- Pt4Pd6LiCu [I4/mmm]: MACE-MPA-0 (machine-learned potential) (remark: without LO-TO splitting) top zone-centre optical mode 401 cm-1
- Ti5CuSb3(10-11) [P6_3/mcm], terminated by a half layer of Ti2Cu over Sb: DFT (r2SCAN) electron work function 3.97 eV
- famatinite Cu3SbS4, biaxially strained by +2.4% in the (100) plane: DFT (PBEsol) volume 19.2 A^3/atom [lab value: unstrained Cu3SbS4 (I-42m): volume = 19.49 Å³/atom (diffraction)]
- CsBeH3 [C2/m]: DFT (r2SCAN) bulk modulus K 13 GPa
- CuZnHgBTe4 [I-4]: DFT (r2SCAN) density 6.726 g/cm3, average nearest-neighbor distance 2.445 Å, unit-cell edge length a 6.069 Å, unit cell dimension c 11.41 Å, average distance from the Te site to its first coordination shell 2.299 Å
- Pmc21 ScAlN2(010) [wurtzite (10-10)] on R-3m MgAl2Se4(0001): r2SCAN+rVV10 work of separation per unit area 0.478 J/m2, minimum interfacial distance 3.18 Å, interfacial dipole energy 0.00815 eV
- Sr2AgAu [P21/m]: DFT (r2SCAN) calculated electronic band gap 0.00 eV
- cuprous ferrite (CuFeO2) [R-3m]: r2SCAN+U density 5.48 g/cm3, energy above the lowest-energy combination of other phases 8 meV/atom [lab value: CuFeO2 (delafossite, R-3m): density = 5.41 g/cm³]
- NiO [Fm-3m]: WC (remark: not the ground state) electronic density of states near the Fermi level (within about 0.2 eV) 0.728 states/eV per atom, average Fermi velocity 3.145 10⁵ m/s, spin polarisation in the vicinity of the Fermi level -7.16 %, maximum spin magnetic moment on a single atom 1.275 Bohr magnetons [lab value: ordered moment = 2 μB (for Ni, bulk)]
- Lu2Ge2O7 [C2/m]: HSE06+BSE refractive index n at 589 nm with electron-hole interaction 1.913
- WC-type ruthenium monoboride: AM05 electronic density of states near the Fermi level (within about 0.2 eV) 0.282 states/eV per atom, average Fermi velocity 6.508 10⁵ m/s
- double perovskite Ba2LuRuO6: DFT (r2SCAN) electric field gradient Vzz at O 5.73 ×10²¹ V/m², η of the EFG at O 0.03, magnitude of the O quadrupole coupling constant 3.55 MHz, highest ν_NQR(O) 1.06 MHz
- CaCuZn6 [P4/mmm]: DFT (r2SCAN) enthalpy of formation -0.13 eV atom⁻¹
- Pd3Au2H [Imm2]: DFT (r2SCAN) root-mean-square band velocity at EF 7.81 10⁵ m/s, unscreened plasma frequency along a 6.24 eV, ωp (E ∥ b) 5.16 eV, ħω_p,c 5.49 eV
- ScGaO3 [C2/c], T/K = 300: DFT (r2SCAN) lattice contribution to the thermal conductivity parallel to a 12 W/mK, κph ∥ b 14 W/mK, c-axis phonon thermal conductivity kph 19 W/mK
- Fr2CuAsCl6 [Fm-3m]: r2SCAN+rVV10 centroid of the occupied Cl 3p PDOS (E_VBM = 0) -3.47 eV